Bi4Sb2S9 (C2/c) by r2SCAN+rVV10 => bulk over shear modulus 2.98, longitudinal sound speed 2.60 km/s, transverse sound speed 1.25 km/s, mean sound speed 1.40 km/s, Debye temperature 138 K, minimum lattice thermal conductivity 0.31 W/(m K)
WO3 (Im-3), holes by r2SCAN + SOC (remark: The undoped crystal's own electrons and holes change the coefficient by 10 μV/K or more up to 10¹⁹ per cm³ at 900 K, and the second set's often at heavier doping and lower temperature too. Those values, of which some even have their sign reversed, hang on the gap, and on giving electrons and holes the same relaxation time. r2SCAN usually makes a gap too narrow. HSE06 gives these bands a gap of 1.89 eV) => Seebeck coefficient at 600 K (doping 1e+18 per cm³) 874 μV/K, Seebeck coefficient at 600 K (doping 1e+19 per cm³) 677 μV/K, Seebeck coefficient at 600 K (doping 1e+20 per cm³) 479 μV/K, Seebeck coefficient at 600 K (doping 1e+21 per cm³) 280 μV/K
monoclinic Zn$_{3}$TeSe$_{2}$ (Cc) by HSEsol (remark: without LO-TO splitting) => highest zone-center phonon frequency 224 cm⁻¹
monoclinic La$_{6}$As$_{5}$Se (C2/m) by r2SCAN+rVV10 => elastic constant (C11) 129 GPa, elastic constant (C12) 38.2 GPa, elastic constant (C13) 52.3 GPa, elastic constant (C22) 129 GPa, elastic constant (C23) 52.4 GPa, elastic constant (C33) 114 GPa
FeNiZn (I4mm) by DFT-r2SCAN => bulk modulus 158 GPa
monoclinic AgMo$_{3}$O$_{6}$(PO$_{4}$)$_{2}$ (P2$_{1}$/m) by r2SCAN+U => volume 12.8 Å³ per atom [measured: volume = 12.81 Å³/atom (diffraction)]
tetragonal CuBe$_{2}$GaTe$_{4}$ (I$\bar{4}$2m) by HSE06+D3 => volume 23.7 Å³ per atom
SrRh4As2 (P42/mnm) by DFT-r2SCAN => width of hyperbolic range 0.00 eV, mean interband ε2 from 800 to 2500 nm 36
cubic Laves phase NbCo$_{2}$ by MACE-MPA-0 (machine-learned potential) => volume 12.8 Å³ per atom [measured: volume = 12.95 Å³/atom (diffraction)]
trigonal TaNbRu (P3m1) by DFT-r2SCAN => permittivity at 633 nm (ε1) 2.1, permittivity at 633 nm (ε2) 47
SrPdTeO6 (P312) by DFT-HSE06 => calculated least direct gap 3.58 eV, density 5.51 g/cm³, energy above competing phases -31 meV/atom
orthorhombic Au$_{7}$In$_{8}$Se$_{16}$I (Pmm2) by HSEsol => calculated band gap 0.94 eV
orthorhombic AgCuZrSe$_{3}$ (Cmcm) by DFT-r2SCAN => mean electron effective mass 0.56 electron masses
monoclinic RbCoZrSe$_{3}$ (P2$_{1}$/m) by r2SCAN+rVV10 => mean electron effective mass 0.66 electron masses
tetragonal Ag$_{2}$In$_{2}$Bi (P4/mbm) by DFT-r2SCAN => interband ε2 (3 eV) 8.4, interband ε2 (5 eV) 2.4
triclinic Sn$_{7}$Ge$_{15}$IrO$_{44}$(AsO$_{4}$) (P1) by r2SCANh => formation energy -1.70 eV per atom
C16H12Br2N4O (Fdd2) by r2SCAN+rVV10 shifted to the HSE06 gap => refractive index at long wavelengths 1.91, electronic permittivity 3.65, refractive index at 589 nm 1.99, birefringence at long wavelengths 0.351, birefringence at 589 nm 0.407, Abbe number 15
tetragonal Sr$_{2}$Pd$_{4}$ZnGe$_{3}$ (P$\bar{4}$m2) by DFT-r2SCAN => plasma frequency 4.65 eV, rms Fermi velocity 5.64 ×10⁵ m/s, resistivity times mean free path 13.8 ×10⁻¹⁶ Ω m², lowest plasma frequency 3.73 eV, highest plasma frequency 5.05 eV, resistivity times mean free path along best axis 11.4 ×10⁻¹⁶ Ω m²
BaSrZnS3 (Pnma) by r2SCAN+rVV10 => energy above hull 8 meV/atom, cohesive energy 4.49 eV/atom, density 4.31 g/cm³
triclinic In$_{2}$SnSe$_{5}$ (P1) by r2SCAN + SOC => valence spin splitting 20 meV, valence spin splitting coefficient α 0.25 eV Å, conduction spin splitting 0.00 meV, conduction spin splitting coefficient α 0.12 eV Å
rhombohedral NbW$_{2}$B$_{6}$ (R$\bar{3}$m) by HISS => volume 8.7 Å³ per atom
trigonal RbNaThCl$_{6}$ (P$\bar{3}$1c) by r2SCAN+rVV10 shifted to the HSE06 gap => refractive index at long wavelengths 1.60, electronic permittivity 2.57, refractive index at 589 nm 1.62, birefringence at long wavelengths 0.008, birefringence at 589 nm 0.008, Abbe number 46
FeNi9Cu2 (P4/mmm) by r2SCAN + SOC => magnetic anisotropy constant -0.34 MJ/m³, spin magnetisation 0.77 T
tetragonal Sc$_{2}$CoIn (P4/mmm) by DFT-HSE06 => calculated band gap 0.00 eV
CaNi2Ga2 (P4/nmm) by DFT-r2SCAN => permittivity at 633 nm (ε1) -10, permittivity at 633 nm (ε2) 15
orthorhombic Nb$_{2}$Ta$_{2}$CN$_{2}$ (Imm2) by DFT-PBEsol => bulk modulus 299 GPa
monoclinic CuSb(PO$_{4}$)$_{2}$ (P2$_{1}$/m) by DFT-r2SCAN => mean Bader basin volume (Cu) 10.5 Å³, mean Bader basin volume (Sb) 12.8 Å³, mean Bader basin volume (P) 2.9 Å³, mean Bader basin volume (O) 14.8 Å³
Y2PtB10 (Pbam) by DFT-r2SCAN => nearest neighbours (B–B) 1.64 Å, nearest neighbours (Pt–B) 2.21 Å, nearest neighbours (Y–B) 2.79 Å
hexagonal ScAlCO (P6$_{3}$mc) by DFT-r2SCAN => largest shear thickness coupling k2 3.1 %, largest clamped film e31f 0.88 C/m², largest harvesting figure 6.3 GPa
monoclinic Ga$_{3}$Al$_{2}$Bi$_{3}$Sb$_{2}$ (C2) by DFT-HSE06 => volume 30.8 Å³ per atom
non-crystalline Se-Ge-S (19 at.% Ge and 8 at.% S, balance Se) by r2SCAN with HSE06's shift (remark: a learned potential made the glass) => refractive index at 1550 nm 2.458
hexagonal BeO (P6$_{3}$mc), migration of the C$_{O}$–V$_{O}$ pair, wurtzite, q=0 by DFT-HSE06 => migration barrier (within the (0 0 1) plane) 2.96 eV, top of the highest hop in which the guest moves 1.44 eV